Task: estimate the r2SCAN+rVV10 result for the cubic SrO(100)/orthorhombic GeS(100) interface, lattice match 3.
Answer: work of separation W_sep 0.658 J/m2, shortest distance across the interface 1.86 Å and interface dipole -1.70 eV

Task: estimate the r2SCAN+rVV10 result for Ga4SnSb2Se in I-42m.
Answer: bulk modulus B 53 GPa

Task: estimate the GGA-PBEsol result for TiMoRu3Co3 in P-4m2.
Answer: lowest zone-center optical phonon frequency (negative if imaginary) 143.9 cm^-1, ρ_ph(300 K) in the ab plane 16.54 μΩ-cm, ρ_c (phonon-limited, 300 K) 28.96 μΩ-cm, electron-phonon interaction constant lambda 0.457 and mean free path of electrons at room temperature 4.770 nm

Task: estimate the r²SCAN result for the Nb-Fe-Ni-Sn compound Nb₂FeNiSn₂ in I4̄2d.
Answer: effective LO phonon energy ħω_LO 37 meV

Task: estimate the r2SCAN+rVV10 with HSE06 band edges result for Te on Sb's site in anti-Ruddlesden-Popper Ca4Sb2O in I4/mmm (in the growth that favours it most) (remark: further charges may be stable).
Answer: energy of defect formation with the Fermi level at the gap centre -0.38 eV

Task: estimate the r²SCAN result for Th2FeC2 in I4/mmm.
Answer: bulk modulus B 130 GPa

Q: What does r²SCAN give for the Mo-Zn compound MoZn₁₃ in C2/m?
A: The atomic volume is 15.0 Å³/atom.

Task: estimate the r²SCAN result for sodium rhodium tin oxide (Na₃Rh₃SnO₈) in R3̄m.
Answer: atomic volume 11.8 Å³/atom

Task: estimate the r²SCAN result for MnCoAs2 in Pmc21.
Answer: G 66.4 GPa, tensile modulus 159 GPa, Poisson's coefficient ν 0.20, ρ_calc 7.44 g/cm³, bulk modulus 87.1 GPa and A^U 0.33

Q: What does r2SCAN+U give for C₂CaCuO₆ in P1̄?
A: The formation energy per atom is -1.89 eV/atom.

Task: estimate the r²SCAN result for the Mg-Ag-In compound Mg₅Ag₄In in P4/mmm.
Answer: resistivity–mean free path product along the worst axis 14.0 ×10⁻¹⁶ Ω m²

Q: What does r²SCAN give for Sc4HfIn5 in P4/mmm?
A: The C11 is 122 GPa, the C12 is 56.6 GPa, the C13 is 55.8 GPa, the C33 is 127 GPa, the C44 is 65.4 GPa and the C66 is 48.2 GPa.

Q: What does MS-B86bl give for copper nitride (Cu₃N) in Pm3̄m (biaxially strained by +1.6% in the (110) plane)?
A: The atomic volume is 14.0 Å³/atom.
As measured, unstrained Cu3N (Pm-3m) has a volume of 13.87 Å³/atom (diffraction).

Q: What does r²SCAN give for the Mg-Zn-Ga compound Mg₅ZnGa₂ in P6₃/mmc?
A: The volume-normalised absorption cross-section of a small spherical particle in water over 400–700 nm is 6.2 μm²/μm³ and the volume-normalised absorption cross-section of a small spherical particle in water over 700–1350 nm is 3.6 μm²/μm³.

Q: What does r²SCAN give for CLa₅O₄ in Immm?
A: The bulk modulus B is 122 GPa.

Task: estimate the r²SCAN result for scandium ruthenium antimonide (Sc₃Ru₄Sb) in R3̄m.
Answer: d_NN(Ru–Sb) 2.70 Å and d_NN(Sc–Ru) 2.70 Å

Q: What does r2SCAN+rVV10 give for matlockite-type BaClH?
A: The atomic volume is 22.9 Å³/atom.
Measurements on BaClH (P4/nmm) find a volume of 23.32 Å³/atom (diffraction).

Task: estimate the HSE06 result for the Nb-Ni compound NbNi₅ in F4̄3m (6 GPa).
Answer: average DOS within approximately ±0.2 eV of the Fermi level 0.428 states/eV per atom

Task: estimate the r2SCAN+rVV10 result for thallium bismuth zirconium selenide (Tl₃Bi₃ZrSe₈) in R3̄m.
Answer: EFG V_zz (Zr) 0.67 ×10²¹ V/m², Zr quadrupolar asymmetry parameter η_Q 0.00, absolute value of eQV_zz/h at the zirconium nucleus 2.85 MHz and highest zero-field quadrupole resonance frequency of the Zr nuclei 0.855 MHz

Task: estimate the rSCAN result for AsBaHZn in P3m1.
Answer: theoretical bandgap 1.36 eV

Q: What does rev-vdW-DF2 give for Se₄Te₂TiV₂ in P6̄m2?
A: The average DOS within approximately ±0.2 eV of the Fermi level is 0.715 states/eV per atom, the spin polarization near E_F is -34.53 % and the maximum atom-resolved spin moment is 0.846 Bohr magnetons.

Q: What does GGA-PBEsol give for hafnium zirconium oxide (HfZrO₄) in Cmmm ([100], [001] shear strain component = +1.5%) (remark: doubtful)?
A: The CBM effective mass is 0.83 m_e.

Task: estimate the r2SCAN+rVV10 with HSE06 band edges result for a native bromine interstitial in barium thorium bromide (BaThBr₆) in Pmma.
Answer: (+/0) defect level above the top of the valence band 1.35 eV, donor ionization energy (+/0) 2.65 eV, acceptor ionization energy (0/-) 1.36 eV and (0/-) defect level below the bottom of the conduction band 2.63 eV

Q: What does HISS give for a 2D sheet of F₂I₂O₆Sn in P2₁ (thickness 1 layer)?
A: The surface ionization energy is 8.80 eV.

Task: estimate the r²SCAN result for yttrium cobalt silicide (YCoSi₂) in Cmcm.
Answer: unscreened Drude ħω_p 4.70 eV, unscreened plasma energy (minimum over polarisation directions) 2.81 eV, lowest bulk plasmon energy 17.26 eV, absorptance averaged over the solar spectrum in the opaque limit 47 %, luminous transmittance of a 10 nm thick film 37 % and width of the photon-energy range with hyperbolic dispersion 0.00 eV

Q: What does r²SCAN give for nickel rhodium indium carbide (NiRh₂InC) in P4/mmm?
A: The PDOS(E_F) of nickel 3d orbitals per eV per atom of Ni is 0.96, the PDOS(E_F) of rhodium 4d orbitals per eV per atom of Rh is 0.70, the PDOS(E_F) of indium 5s orbitals per eV per atom of In is 0.011, the PDOS(E_F) of indium 5p orbitals per eV per atom of In is 0.36 and the PDOS(E_F) of carbon 2p orbitals per eV per atom of C is 0.36.

Q: What does r2SCAN with HSE06 band edges give for sulfur replacing fluorine in FO₄PZr in C2/c (optimal growth conditions for forming the defect) (remark: further charges may be stable)?
A: The energy of defect formation with the Fermi level at the gap centre is 1.93 eV.

Task: estimate the HSE06 result for a (101) slab of Ba-Mg compound Ba₃Mg₂ in P4/mmm (slab thickness = 12.6 Å).
Answer: theoretical bandgap 0.00 eV

Q: What does r²SCAN give for a (112̄0) slab of Ni-Al compound NiAl in P3m1 (slab thickness = 5.4 Å) (remark: doubtful: it includes the strain energy of another functional's geometry)?
A: The surface formation energy is 1.75 J/m2.

Task: estimate the r²SCAN result for the V-Ni-Ga compound VNiGa in I4mm.
Answer: ε″ (interband, 3 eV) 18 and ε″ (interband, 5 eV) 9.6

Q: What does r²SCAN give for defect chalcopyrite CdAl2S4 in I-4?
A: The ρ_calc is 3.072 g/cm³, the average nearest-neighbor distance is 2.299 Å, the cell parameter a is 5.597 Å, the c-axis length is 10.16 Å and the average distance from the S site to its 3 nearest neighbors is 2.355 Å.
In experiments on CdAl2S4 (I-4), the density is 3.06 g/cm³ (thiogallate) and a = 5.56 Å (tetragonal).

Q: What does r2SCAN+rVV10 with HSE06 band edges give for a trigonal SiO₂(101̄0)/rhombohedral ZnPdF₆(011̄2) heterostructure?
A: The VBM of SiO₂ relative to ZnPdF₆ is 0.185 eV and the CBM of SiO₂ relative to ZnPdF₆ is 4.15 eV.